Simulation summary

C54-TiSi2 was studied in PET-OMAD-S (machine-learned potential), where its bulk modulus equals 138 GPa. Experimentally, it has a bulk modulus of 148.9 GPa (single crystal, Hill average of Nakamura's measured elastic constants). Zr2Cu (I4/mmm) (wavelength: 633, thickness: 10) was studied in PBE, where its yellowness b* equals 2, its chroma C* equals 6, its share of sunlight that a flat surface absorbs equals 37 %, its share of daylight that a film 10 nm thick passes equals 16 % and its width of the hyperbolic range of photon energy equals 0.00 eV. Rb2CuMnCl6 (#63) was studied in r²SCAN+U+rVV10, where its volume equals 24 Å³/atom. CPNBr2 (#4) was studied in r²SCAN+D4, where its magnetic moment equals 0.0 μB/atom.